Calculated properties

Q: What does r²SCAN+rVV10 give for Ta$_{8}$HgSe (P4/nmm)?
A: The crystal density is 15.61 g/cm^3, the energy above the convex hull of competing phases is 60 meV/atom, the atomization energy per atom is 7.12 eV/atom and the N(E$_{F}$) is 0.82 per eV per atom.

Task: estimate the DFT-LDA result for CaAgAs (P6$_{3}$/mmc) (lattice fixed to that of SrAgAs) (remark: doubtful).
Answer: density of states within about 0.2 eV of the Fermi energy 0.036 states/eV per atom

Task: estimate the r2SCAN meta-GGA result for HfWRuC (P$\bar{6}$m2).
Answer: ΔE$_{f}$ -0.3 eV/atom

Q: What does Boltzmann equation in PET-OMat, on a structure that the potential relaxed and DFT didn't give for Ba$_{3}$Rh(CN)$_{3}$ (P6$_{3}$/m) (temperature: 300)?
A: The coherence (tunnelling) conductivity normalised to total κ$_{L}$ at 300 K (BTE, MLIP force constants) is 11 %, the MLIP-BTE ratio of four-phonon to total scattering for heat-conducting modes at T = 300 K is 26 % and the MFP below which phonons contribute 50% of κ$_{lat}$ at 300 K (ML potential, BTE) is 22.4 nm.

Task: estimate the DFT (PBE) result for a neutral Al vacancy (site 3 of 6) in Al3N2P (P3m1) (36-atom cell).
Answer: density of states within about 0.4 eV of the Fermi energy 0.175 states/eV per atom

Q: What does r2SCAN meta-GGA give for LiBiO$_{2}$ (P1)?
A: The crystal density is 6.91 g/cm^3, the energy above the convex hull of competing phases is 9 meV/atom and the atomization energy per atom is 3.98 eV/atom.

Q: What does HSE06 hybrid DFT give for ordered Rb$_{1.5}$K$_{0.5}$S (P4$_{2}$/mcm)?
A: The calculated minimum vertical gap between the valence and conduction bands is 2.99 eV.

Task: estimate the vdW-DF3-opt2 result for rhombohedral cadmium titanate.
Answer: atomic volume 12 Å^3/atom
Experimentally, it has a volume of 11.85 Å³/atom (diffraction).

Q: What does r²SCAN+rVV10 give for Ag$_{2}$CdBr$_{4}$ (I$\bar{4}$)?
A: The K$_{0}$ is 20 GPa.

Q: What does r2SCAN meta-GGA give for lithium metaborate (LiBO$_{2}$) (Pna2$_{1}$)?
A: The electronic dielectric permittivity ε$_{el}$ (r2SCAN meta-GGA) is 2.79.

Q: What does r2SCAN meta-GGA give for LiMnCrCl6 (P312)?
A: The magnetization M is 0.0 Bohr magnetons per atom.

Task: estimate the DFT (PBEsol) result for galena (lead sulfide) (remark: doubtful: the gap is so narrow that the bands may be inverted).
Answer: electron band mass 0.11 m_e
Measurements on it find an electron mass of 0.16 m_e (halite, density-of-states).